First-principles data

rhombohedral Li5Fe2H13 [R-3] by DFT (PBE) => mean atomic volume 6.8 A^3/atom
Cs2CrI4 [Cmce] by r²SCANh => energy gap at the r²SCANh level 1.46 eV, minimum direct gap minus fundamental gap from r2SCANh 0.05 eV
orthorhombic BaCuZn3P3 [Cmc2_1] by DFT (PBE) => mean atomic volume 19.1 A^3/atom
rhombohedral strontium nitride hydride (Sr2NH) [R-3m] by G0W0 from HSE06 => min. Eg^dir (G0W0, HSE06 start) 3.21 eV, smallest vertical gap relative to the band gap Eg, both from HSE06-based G₀W₀ 0.00 eV
MnFe2Co3 [P-3m1], double counting: fixed, kelvin: 1200 by PBEsol+DMFT at 1200 K with a fixed double counting => magnetic-ion contribution to the states at the poorer edge of the DMFT gap (0 if there is no gap or a wide band sets it) 0.0 %
monoclinic Sr3Sm2Zr4F28 [P2_1/c] by PBE0 (remark: 4f moments left out) => net magnetization 0.00 μB per atom
LiBaAs [P-6m2] by DFT (PBEsol) => theoretical band gap Eg 0.49 eV
Li2Zn(CO3)2 [R-3] by HSE06 hybrid DFT => theoretical band gap Eg 5.75 eV
trigonal Li2SrO2 [P-3m1] by r2SCAN meta-GGA => density 3.71 g/cc, formation energy ΔEcp relative to the most competing phases 71 meV atom⁻¹, cohesion energy 4.43 eV per atom
chalcopyrite silver aluminum telluride by optB88-vdW => electron effective mass 0.10 m_e
rhombohedral LaGaO3 [R-3c] by DFT (PBE) => density 7.01 g/cc, formation energy ΔEcp relative to the most competing phases 38 meV atom⁻¹, cohesion energy 5.89 eV per atom; vs lab value: LaGaO3 (perovskite, Pnma): density 7.208 g/cm³ (from unit-cell volume)
Rb3(SeO4)F [P-43m] by r2SCAN meta-GGA => mean atomic volume 21.2 A^3/atom
tetragonal NaRhAs [P4/nmm] by r2SCAN meta-GGA => E_form -0.59 eV per atom
Au [Fm-3m], at 2 GPa by r2SCAN meta-GGA => mean atomic volume 17.3 A^3/atom; vs lab value: Au (Fm-3m) at ambient pressure: volume 16.88 Å³/atom (293 K, diffraction)
monoclinic lithium cobalt oxide (LiCoO2) [C2/m] by r2SCAN meta-GGA => mean atomic volume 7.9 A^3/atom; vs lab value: LiCoO2 (R-3m): volume 8.04 Å³/atom (298 K, diffraction)
tetragonal zirconia (ZrO2) [P4_2/nmc] by DFT-LDA => electron effective mass 0.72 m_e